DFT results

We ran MACE-MPA-0 (machine-learned potential) on TiMoTaC3 (space group P3m1) and found that its bulk modulus B_0 is 321 GPa.
When Cs2CdThO4 (space group P2/m) is calculated with r²SCAN + SOC, the valence-band spin splitting Δ_v is 0.00 meV, the valence-band spin-splitting constant is 0.00 eV Å, the energy separation of the spin-split conduction bands is 0.00 meV and the conduction-band spin-splitting coefficient α is 0.00 eV Å.
We ran DFT-r2SCAN on orthorhombic CuKS2Zn (space group Cmme) and found that its effective electron mass in the c direction is 0.37 m₀, its electron mass parallel to the a-axis is 0.39 m₀ and its effective electron mass in the b direction is 0.61 m₀.
We ran DFT-r2SCAN on a (001)-oriented surface of tetragonal InMn2Ti3 (space group P4/mmm) (top layer In, then Ti) and found that its WF is 3.74 eV.
We ran HSE06 + SOC on electrons as charge carriers in Ruddlesden–Popper LaNaO4Ti and found that its (PF/τ)_max (300 K) is 8.9 ×10¹⁰ W/(m K² s), its (PF/τ)_max (600 K) is 17 ×10¹⁰ W/(m K² s) and its (PF/τ)_max (900 K) is 25 ×10¹⁰ W/(m K² s).
We ran DFT-r2SCAN on Sc2Ni2Si (space group Immm) (remark: without LO-TO splitting) and found that its highest-frequency Γ mode without LO–TO splitting is 384 cm^-1.
When orthorhombic Hf2Si2TaZr (space group Fmm2) is calculated with DFT-r2SCAN, the D(E) averaged from about 0.4 eV below to about 0.4 eV above E_F is 0.404 states/eV per atom.
We ran DFT-r2SCAN on a (001)-oriented surface of tetragonal CoS4Sc5 (space group I4/m) (remark: on (001), with the saddle 0.47 eV below the gas) and found that its NH3 dissociation barrier starting from the gas-phase molecule at the r2SCAN level is 0.00 eV.
We ran DFT-r2SCAN on a (40-1)-oriented surface of monoclinic MgNb3O8 (space group Cm) (top layer 0.5 O (out of 2 O), then O and, on the other side, top layer 1.5 O (out of 2 O), then Nb) and found that its mean E_surf is 0.78 J m⁻² and its mean direction-averaged surface stress (tensile positive) is 2.1 N/m.
When holes in rhombohedral Mg3N2 (space group R-3c) is calculated with r²SCAN + SOC, the Seebeck coefficient at room temperature and a carrier concentration of 1e+18 cm⁻³ is 576 uV/K, the Seebeck coefficient at room temperature and a carrier concentration of 1e+19 cm⁻³ is 380 uV/K, the Seebeck coefficient at room temperature and a carrier concentration of 1e+20 cm⁻³ is 202 uV/K and the Seebeck coefficient at room temperature and a carrier concentration of 1e+21 cm⁻³ is 105 uV/K.
We ran DFT-HSE06 on orthorhombic Cl3F2K2Sb (space group P212121) and found that its calculated energy gap is 5.21 eV. In the lab, Cl3F2K2Sb (phase not stated) shows an optical gap of 4.01 eV.
We ran the study of a defect (r²SCAN, against HSE06's band edges) on the Ni_{In} defect in rhombohedral In6MoO12 (space group R-3) and found that its ΔE_f of the defect at midgap under optimal growth conditions for its formation is 0.98 eV.
We ran r²SCAN+rVV10 on tetragonal Ba2Bi (space group I4/mmm) and found that its calculated energy gap is 0.00 eV.
We ran DFT-HSE06 on tetragonal F2O3Sr2Ti (space group P4/nmm) and found that its calculated maximum bandgap in the neighbourhood of the Fermi energy is 3.967 eV and its calculated gap between the highest occupied and lowest unoccupied levels is 3.967 eV. Experiment gives it a band gap of 3.36 eV (powder, 295 K, diffuse reflectance).
We ran HISS on tetragonal AsCa2La4NSn2 (space group I4/mmm) (remark: without LO-TO splitting) and found that its highest-frequency Γ mode without LO–TO splitting is 377 cm^-1.
When triclinic Cl8PbTcTl2 (space group P-1) is calculated with r²SCAN+rVV10, the energy separation to the next valence band of the same spin is 0.00 eV.
We ran DFT-r2SCAN on orthorhombic AsCoV (space group Pnma) (at 300 K) and found that its lattice contribution to the thermal conductivity along a within one grain of size 100 nm is 9.4 W/m·K, its κ_L ∥ b (within one 100 nm grain) is 10 W/m·K and its phonon thermal conductivity in the c direction inside one 100 nm grain is 10 W/m·K.
When triclinic Cr2F8Sn (space group P-1) is calculated with DFT-r2SCAN, the shear modulus is 20 GPa and the Young's modulus (Y) is 47 GPa.
We ran DD-RSH-CAM on interstitial S in DyPSe3S (space group P-1) (remark: 4f levels left out) and found that its transition level ε(2+/1+) measured from the VBM is 0.32 eV, its transition level ε(2+/1+) measured down from the CBM is 2.23 eV, its transition level ε(1+/0) measured from the VBM is 0.40 eV and its transition level ε(1+/0) measured down from the CBM is 2.15 eV.
We ran r²SCAN shifted to the HSE06 gap on SrAuF6 (space group C2/m) and found that its calculated absorption edge offset above E_g is 0.08 eV, its direct optical absorption onset E_onset at 10 μm⁻¹ is 2.48 eV, its α at 589 nm (direct transitions only) is 0.00 per μm and its ideal solar cell efficiency for a 0.5 μm thick absorber with direct absorption only is 13.7 %.
When a cubic AgSbF6(110)/tetragonal AlGaAs2(112) [zincblende (110)] junction is calculated with r²SCAN+rVV10, the work per unit area to separate the interface into two free surfaces is 0.58 J m⁻², the smallest cross-interface atomic separation is 1.84 Å and the interface dipole barrier is 0.98 eV.
When a cubic CoAl(110)/cubic Lu2O3(110) junction is calculated with r²SCAN+rVV10 (remark: this method failed a lab check: work of separation), the work per unit area to separate the interface into two free surfaces is 1.34 J m⁻².
When monoclinic F6LuNi (space group C2/m) is calculated with r²SCAN+U, the mean combined spin moment of each Ni atom and the polarization it induces is 1 μB.
When tetragonal CdHgS2 (space group P-4m2) is calculated with CHGNet 0.3.0 (machine-learned potential), the lowest q = 0 optical phonon frequency ν_opt (minus sign if imaginary) is 24.79 cm^-1.